| Crystal | Space group | Case | Functional | Remark | Result | measured |
|---|---|---|---|---|---|---|
| tetragonal RaAg₂GeS₄ | I4̄2m | - | DFT-r2SCAN | - | ΔE_hull 0.0 meV/atom; E_coh 3.77 eV atom⁻¹; density 5.45 g/cc; E_form (SOC) -0.903 eV atom⁻¹ | - |
| Hf₂Ge₀.₇₅Si₀.₂₅ | I4/mcm | chemically disordered alloy | DFT-r2SCAN | - | ΔE_mix 0.7 meV/atom; alloy interaction parameter 0.012 eV per shared site; density 12.17 g/cc; V/V_Vegard − 1 0.0 % | - |
| La2Rh | R-3m | - | optB88-vdW | - | lowest ω_opt(Γ) (< 0 if imaginary) 78.42 cm-1 | - |
| Zr5Si3 on Si(111), with segregated La | - | - | DFT-r2SCAN | - | interface energy per unit area 0.68 J/m² | - |
| monoclinic YAgTeSe | P2₁ | - | r²SCAN+rVV10 | - | C46 -0.2 GPa | - |
| Sc3AsTe3 | P63/m | at 600 K | r²SCAN+rVV10 | - | median speed of the phonons responsible for heat conduction along the easiest heat-flow direction 1.5 km s⁻¹; median relaxation time of heat-carrying phonons along the highest-κ direction 5.7 ps | - |
| trigonal Rb₂Pt(OH)₆ | P3̄ | - | r²SCAN+rVV10 shifted to the HSE06 gap | - | long-wavelength refractive index 1.74; clamped-ion dielectric permittivity ε(∞) 3.04; refractive index at 589 nm 1.77; zero-frequency electronic birefringence Δn(0) 0.050; birefringence at a wavelength of 589 nm 0.054; Abbe no. 40 | - |
| rock-salt ScBi | - | - | r²SCAN+rVV10 | - | ε_2^inter(3 eV) 16; ε_2^inter(5 eV) 8.2 | - |
| rhombohedral Sc₃Co₈Ga | R3m | - | DFT-r2SCAN | elastically unstable | density 6.99 g/cc | - |
| InVO4 | Cmcm | N on O's site, site 8g at 0.24 0.98 0.25 | r²SCAN with HSE06 band edges | - | luminescence band width at 300 K for capture of an electron by the defect with charge 0 0.61 eV | - |
| tetragonal SrAgGaN | P4/nmm | on the lattice of SrCuGaN | DFT-r2SCAN | - | ρ(300 K) 21 micro-ohm cm | - |
| monoclinic Ag₂In₂SeS₃ | C2 | +1% biaxial strain in the (001) plane | GLLB-SC | - | calculated minimum direct energy gap 1.283 eV | - |
| RuIn3 | P42/mnm | - | rev-vdW-DF2 | - | P-wave velocity 4.35 km s⁻¹; shear wave velocity 2.47 km s⁻¹; Debye temperature T_D 287 K | Debye temperature = 258 K (single crystal, calorimetric, specific heat) |
| C14H10ClN3S | P-1 | - | r²SCAN+rVV10 | - | ratio of bulk to shear moduli (K/G) 2.09; speed of longitudinal sound waves 3.16 km s⁻¹; S-wave velocity V_S 1.71 km s⁻¹; average sound speed v_avg 1.91 km s⁻¹; Debye temperature T_D 253 K; κ_min 0.73 W/m·K | - |
| tetragonal Cu₂Bi₂O₂SSe | P4mm | -2.4% uniaxial strain along [001] | r²SCAN+D3(BJ) | - | lowest ω_opt(Γ) (< 0 if imaginary) 49.46 cm-1 | - |
| triclinic MgFeP₂O₇ | P1̄ | - | r²SCAN+U | - | antiferromagnetic-to-paramagnetic transition temperature 2.5 K; T_ord (mean field) 9.4 K; Curie-Weiss temperature θ_CW -12 K | - |
| monoclinic AgCd₂InSe₄ | Cm | - | TASK | - | CBM effective mass 0.14 m_e | - |
| half-Heusler LiInSn | F-43m | - | HSE06+SOC | - | Seebeck coefficient S of the undoped material at 300 K -39 uV/K; Seebeck coefficient S of the undoped material at 600 K -48 uV/K; Seebeck coefficient S of the undoped material at 900 K -48 uV/K | - |
| cubic sodium sulfide (110) grown on γ-Mg₂GeO₄ (110) | - | - | r²SCAN+rVV10 | - | W_sep 1.29 J/m²; shortest interatomic distance across the interface 2.18 angstrom; interfacial dipole shift -0.668 eV | - |
| Ta6Mn5Fe | Immm | - | DFT-r2SCAN | - | magnetic moment 0.0 μB per atom | - |
| EuMoO4 | I41/a | - | DFT-r2SCAN | - | average volume per atom 14 Å³ per atom | - |
| orthorhombic HfMo₃ | Immm | - | DFT-r2SCAN | - | calculated electronic band gap 0.0 eV | - |
| monoclinic Sn₂GeF₈ | C2/m | - | r²SCAN+rVV10 | - | hole effective mass along b 2.1 m_e; m_h* (27° from c*) 2.6 m_e; hole mass 2° off [101̄] 8.2 m_e | - |
| tetragonal Hg₈Ge | I4/mmm | - | PET-MAD-S 1.6 (machine-learned potential) | - | elastic stiffness c11 31.70 GPa; elastic stiffness c12 29.64 GPa; elastic stiffness c13 31.37 GPa; elastic stiffness c33 33.81 GPa; elastic stiffness c44 -8.20 GPa | - |